Experimentally, bulk In2O3 (corundum (α), R-3c) has an optical gap of 3.7 eV.
Task: estimate the HSE06@PBE result for a (0001) slab of corundum-type In2O3 [R-3c, No. 167] (14.6 Å thick film).
Answer: theoretical VBM–CBM gap 2.63 eV

Q: What does HSEsol give for ordered W0.5Mo0.5S1.5Se0.5 [Pm, No. 6]?
A: The theoretical VBM–CBM gap is 1.32 eV.

Task: estimate the r2SCAN+rVV10 result for Cu2Pt3S4 [P21/c, No. 14].
Answer: theoretical VBM–CBM gap 0.19 eV

Experimentally, Fe (Im-3m) has a band gap of 0 eV (a metal, no gap).
Q: What does SCAN give for Fe [Fm-3m, No. 225] (remark: doubtful)?
A: The theoretical VBM–CBM gap is 0.00 eV.

Task: estimate the HSE06@PBE result for ordered Ga0.5Al0.5N [R-3m, No. 166].
Answer: theoretical VBM–CBM gap 3.60 eV

Q: What does PBE0@PBE give for ordered ZnS0.5Se0.5 [P-4m2, No. 115] (+3% (001) biaxial strain)?
A: The theoretical VBM–CBM gap is 3.30 eV.

Task: estimate the rSCAN result for a freestanding sheet of C (under an in-plane biaxial strain of +3%).
Answer: theoretical VBM–CBM gap 0.00 eV

Task: estimate the LDA result for Ti2AlB6 [R-3m, No. 166].
Answer: theoretical VBM–CBM gap 0.00 eV

When Cs2PtI6 (Fm-3m) is measured, the band gap is 1.3 eV (powder, experimental gap).
Task: estimate the HSE06 result for Cs2PtI6 [Fm-3m, No. 225].
Answer: theoretical VBM–CBM gap 1.15 eV

Task: estimate the SCAN result for ordered K0.5Li0.5 [Pm-3m, No. 221].
Answer: theoretical VBM–CBM gap 0.00 eV

Task: estimate the HSE06 result for Eu2AlTaO6 [Fm-3m, No. 225].
Answer: theoretical VBM–CBM gap 2.12 eV

Q: What does PBE0 give for Li3P [Fm-3m, No. 225]?
A: The theoretical VBM–CBM gap is 2.91 eV.

In experiments on B6As (R-3m), the band gap is 3.47 eV.
Q: What does LDA give for icosahedral boron arsenide (B6As)?
A: The theoretical VBM–CBM gap is 2.69 eV.

Task: estimate the r2SCAN+rVV10 result for Heusler Co2NbGa.
Answer: theoretical VBM–CBM gap 0.00 eV

Task: estimate the r2SCAN+rVV10 result for Rb2O2 [Immm, No. 71].
Answer: theoretical VBM–CBM gap 2.19 eV

Q: What does HSE06 give for TmTaO4 [P2/c] (remark: 4f levels left out)?
A: The theoretical VBM–CBM gap is 5.82 eV.

Q: What does r2SCAN+rVV10 give for NaNbOBr4 [P1, No. 1]?
A: The theoretical VBM–CBM gap is 2.02 eV.

Experimentally, Li2CO3 (C2/c) has an optical gap of 7.5 eV (roughly, between 7.1 and 7.6 eV by the onset's assumed shape, at 295 K, by reflection electron energy loss spectroscopy).
Q: What does GW (G0W0@r2SCAN) give for Li2CO3 [Cmc21, No. 36] (start: r²SCAN)?
A: The theoretical VBM–CBM gap is 9.41 eV.

Task: estimate the HSE06 result for YZn3N3 [P63/m, No. 176].
Answer: theoretical VBM–CBM gap 1.50 eV

Q: What does r2SCAN+rVV10 give for anti-K2NiF4-type K4OBr2?
A: The theoretical VBM–CBM gap is 1.31 eV.

Task: estimate the r2SCAN result for PtAl12 [Cmmm, No. 65].
Answer: theoretical VBM–CBM gap 0.00 eV

Q: What does GFN1-xTB (tight binding) give for ordered Ge0.5Si0.5C [P-4m2, No. 115] (-2% (100) biaxial strain)?
A: The theoretical VBM–CBM gap is 2.14 eV.

Task: estimate the LDA result for ordered Zn0.25Cd0.75Se [P-43m, No. 215].
Answer: theoretical VBM–CBM gap 0.56 eV

Task: estimate the r2SCAN+D4 result for LuTeBr [P21/m, No. 11].
Answer: theoretical VBM–CBM gap 2.05 eV

When unstrained SrS (Fm-3m) is measured, the band gap is 4.1 eV.
Q: What does B3LYP give for rock salt SrS (-1.2% uniaxial strain parallel to [111])?
A: The theoretical VBM–CBM gap is 4.20 eV.

Q: What does HSE06 give for NaAuI2 [R-3m]?
A: The theoretical VBM–CBM gap is 3.73 eV.

Q: What does HSE06 give for Li2BiInTe4 [I-42m, No. 121]?
A: The theoretical VBM–CBM gap is 0.51 eV.

When WSe2 (P63/mmc) is measured, the band gap is 1.2 eV (indirect).
Q: What does HSE06 give for 3R-WSe2?
A: The theoretical VBM–CBM gap is 1.50 eV.

Q: What does HSE06 give for K2PtC2 [P-3m1]?
A: The theoretical VBM–CBM gap is 1.62 eV.

Task: estimate the r2SCANh result for LiCuB2Se4 [I-4, No. 82].
Answer: theoretical VBM–CBM gap 2.58 eV

Q: What does r2SCANh give for Al2AsP [P-4m2] (1 + 1 superlattice)?
A: The theoretical VBM–CBM gap is 2.05 eV.

Q: What does PBEsol give for a freestanding sheet of Sn3PbS2Se2?
A: The theoretical VBM–CBM gap is 1.05 eV.